Values from experiment

formula	unit-cell volume (experimental) [Å³]
Rb6Br4O (R-3c, hexagonal axes, Z = 6, diffraction)	2440
AsPdS (P213, Z = 4, diffraction)	211
IrPb (P63/mmc, 4 atoms per cell, diffraction)	77
Sb2S3 (Pnma, Z = 4, 293 K, diffraction)	488
FeGe (B35 (CoSn-type) kagome, above CDW transition, P6/mmm, 6 atoms per cell, single crystal, 150 K, synchrotron single-crystal XRD)	87
AgC2O5N2H5 (P21/c, Z = 4, 293 K, diffraction)	580
Rb2GeF6 (P63mc, Z = 2, Debye-Scherrer X-ray powder diffraction)	294
Tl2Ba2CaCu2O8 (I4/mmm, 30 atoms per cell, some Tl/Ca site mixing)	436
Cu3TeS3Cl (R3m, hexagonal axes, 24 atoms per cell, 293 K, diffraction)	488
AlBH5C5NCl6 (P3c1, Z = 6, 100 K, diffraction)	1920
Nb3Ga (A15, Pm-3n, 8 atoms per cell)	138
Ba2Eu3Mn2Cu2O12 (I4/mmm, 42 atoms per cell, diffraction)	532